Simulation summary

- Cs6OCl4 in R-3c: hybrid DFT (HSE06) calculated least direct gap 3.25 eV
- C8H12FN7O3 in P-1: hybrid DFT (HSE06) calculated least direct gap 4.14 eV, calculated band gap with spin-orbit coupling 4.08 eV
- Sn4O(PO4)2 in P-1: DFT (r2SCAN) calculated least direct gap 2.59 eV, calculated band gap with spin-orbit coupling 2.52 eV
- CuNbO3 in R3c: hybrid DFT (HSE06) calculated least direct gap 1.84 eV; vs experiment: CuNbO3 (C2/m): smallest direct gap 2.09 eV (powder, diffuse reflectance)